With r2SCAN, we obtain for tetragonal YSc$_2$Ag in P4mm a σ$_{abs}$/V for a small spherical nanoparticle in water at λ = 400–700 nm of 25 μm²/μm³ and a σ$_{abs}$/V for a small spherical nanoparticle in water at λ = 700–1350 nm of 6.6 μm²/μm³.
With r2SCAN, we obtain for a neutral P-on-As antisite in Al6NP4As in Pm (48-atom cell) an average outward displacement of the defect's nearest neighbors of -0.056 Å and a displacement d$_{max}$ of the most displaced host atom of 0.063 Å.
Calculations on tetragonal ZrTi$_5$Ru$_4$ in P4/mmm with r2SCAN yield a L* (CIELAB colour) of 81, an a* of 1, a CIE b* of -1 and a C*$_{ab}$ of 2.
Calculations on Lu4Se3S3 in Pmc21 with LAK (remark: doubtful: it includes the strain energy of another functional's geometry) yield a formation energy of -2.04 eV atom⁻¹.
Calculations on tetragonal Ba$_2$OTe(001) covered by bcc V(110), lattice match 2 with r2SCAN+rVV10 (remark: this method failed a lab check: work of separation) yield a work of separation per unit area of 0.882 J m⁻².
Calculations on tetragonal Ag$_2$CuSiTe$_4$ in I$\bar{4}$2m with MACE-MPA-0 (machine-learned potential) yield a formation energy of -0.10 eV atom⁻¹.
Calculations on PbO on PbFI with r2SCAN+rVV10 yield an E$_b$ of 9.16 meV Å⁻², an interlayer spacing of 3.87 Å and a potential step due to the interface dipole of 0.0661 eV.
Calculations on cubic BaSrAuZn in F$\bar{4}$3m with r2SCAN yield an average Bader charge of Ba of 1.11 e, an average Bader charge of Sr of 1.31 e, an average Bader charge of Au of -1.50 e and an average Bader charge of Zn of -0.91 e.
With r2SCAN + SOC, we obtain for electrons in Sr4SeS3 in P4/mmm a (S²σ/τ)_max at T = 300 K of 10 ×10¹⁰ W/(m K² s), a (S²σ/τ)_max at T = 600 K of 29 ×10¹⁰ W/(m K² s) and a (S²σ/τ)_max at T = 900 K of 50 ×10¹⁰ W/(m K² s).
In experiments on C (Fd-3m), the volume is 5.67 Å³/atom (323 K, diffraction). Calculations on monoclinic carbon in C2/m with MEAM (force field) (remark: doubtful: it relaxed to a cell whose proportions differ from the given one's by over 8%) yield a cell volume per atom of 6.0 A^3/atom.
In the lab, Sr2(NO3)(OH)3 (P-62m) shows a volume of 11.20 Å³/atom (293 K, diffraction). Calculations on Sr2(NO3)(OH)3 in P-62m with r2SCAN yield a cell volume per atom of 11.2 A^3/atom.
With r2SCAN, we obtain for Sr2MnPd3Sb4 in P-4m2 a magnitude of C$_Q$(Mn) of 3.37 MHz and a Mn NQR frequency ν$_{NQR}$ (highest line) of 1.01 MHz.